First-principles data

r2SCAN+D4 predicts that PtAs2 (space group Pa-3) has a volume of 17.9 Å³/atom. When it is measured, the volume is 17.70 Å³/atom (diffraction).